DFT results

Q: What does r2SCAN+SOC give for n-type conduction in orthorhombic ScPt₂Si (space group #63) (remark: The undoped crystal's own electrons and holes change the coefficient by 10 μV/K or more up to 10²¹ per cm³ at 300 K, up to 10²¹ at 600 K and up to 10²¹ at 900 K, and the second set's often at heavier doping and lower temperature too. Those values, of which some even have their sign reversed, hang on the overlap, and on giving electrons and holes the same relaxation time)?
A: The S (600 K, doping 1e+18 cm⁻³) is 6 uV/K, the S (600 K, doping 1e+19 cm⁻³) is 6 uV/K, the S (600 K, doping 1e+20 cm⁻³) is 6 uV/K and the S (600 K, doping 1e+21 cm⁻³) is 5 uV/K.

Task: estimate the r²SCAN result for tetragonal ZrMn₂Si₂ (space group #139).
Answer: (ρλ)_max (worst transport axis) 16.4 ×10⁻¹⁶ Ω m² and spin polarization P of the electric current 42 %

Task: estimate the r2SCAN+rVV10 with HSE06 band edges result for F_Te in tetragonal MgCd₂ZnTe₄ (space group #82).
Answer: zero-phonon transition energy for electron capture by the q = 0 defect 1.23 eV, mean phonon energy Eph for capture of an electron by the 0 charge state 11 meV and classical electron capture barrier for charge state 0 0.01 eV

Q: What does r²SCAN give for tetragonal ScTi₂Mo (space group #123)?
A: The ωp is 3.48 eV, the r.m.s. Fermi speed is 3.16 ×10⁵ m/s, the product of electrical resistivity ρ and carrier mean free path λ is 13.3 ×10⁻¹⁶ Ω m², the min. plasma freq. is 3.13 eV, the largest principal plasma frequency is 3.64 eV and the ρλ product along the best axis is 11.9 ×10⁻¹⁶ Ω m².

Task: estimate the r²SCAN result for hexagonal Mn₂Ge (space group #194).
Answer: logarithmic volume derivative of the magnetic moment 0.73 and bulk modulus of elasticity 84.4 GPa

Task: estimate the r2SCAN+U result for monoclinic MnHPO₃ (space group #14).
Answer: atomic volume 11.8 Å^3/atom
In experiments on MnHPO3 (P21/c), the volume is 11.80 Å³/atom (diffraction).

Q: What does r2SCAN+SOC give for orthorhombic Mg₃VN₃ (space group #63)?
A: The SOC-induced valence-band spin splitting is 0.00 meV, the valence-band linear Rashba/Dresselhaus spin-splitting coefficient is 0.00 eV Å, the spin-orbit-induced spin splitting in the conduction band is 0.00 meV and the CB spin-splitting coefficient α is 0.00 eV Å.

Task: estimate the r2SCAN+rVV10 result for tetragonal In₂GaAs₃ (space group #119).
Answer: atomic volume 26.2 Å^3/atom

Q: What does r²SCAN give for trigonal Sr₃ZnSb₂O₉ (space group #164)?
A: The heat of formation is -2.32 eV per atom.

Q: What does HSE give for K3Ir(CN)6 (space group Pbcn)?
A: The calculated direct band gap is 7.01 eV, the calculated band-gap energy (incl. SOC) is 6.73 eV and the calculated lowest direct energy gap with spin–orbit effects is 6.73 eV.

Q: What does r2SCAN+rVV10 give for monoclinic BaSb₂O₄ (space group #12)?
A: The bulk modulus K is 25 GPa.

Task: estimate the r2SCAN+rVV10 result for Cs3LaTm2Te6 (space group C2/m) (remark: 4f levels left out).
Answer: energy above hull (E_hull) 7 meV per atom, density ρ 5.75 g/cm³ and formation enthalpy with spin-orbit coupling -1.654 eV per atom

Q: What does PBEsol+DMFT give for the (112̄0) rhombohedral La₂FeSnO₆ surface (space group #148) (8.7 Å slab) (remark: not the ground state)?
A: The largest paramagnetic-state d-shell local moment at long times is 4.629 μ_B and the instantaneous d-shell moment (maximum over sites) is 4.667 μ_B.

Task: estimate the r2SCAN+rVV10 result for the (111̄) monoclinic Rb₂C₆O₄Br₂·2H₂O surface (space group #14) (outermost layer Br (out of BrH), subsurface half a layer of Rb₂O₂, H (out of BrH) and OH).
Answer: calculated surface band gap 1.55 eV

Task: estimate the r2SCAN0 result for rhombohedral CaPb₂Br₆ (space group #166).
Answer: calculated Eg^dir 4.457 eV

Task: estimate the PBEsol+DMFT at 600 K with a fixed double counting result for orthorhombic Li₇Fe₄Co₄As₈ (space group #25) (double counting: fixed, kelvin: 600).
Answer: magnetic-ion contribution to the states at the poorer edge of the DMFT gap (0 if there is no gap or a wide band sets it) 0.00 %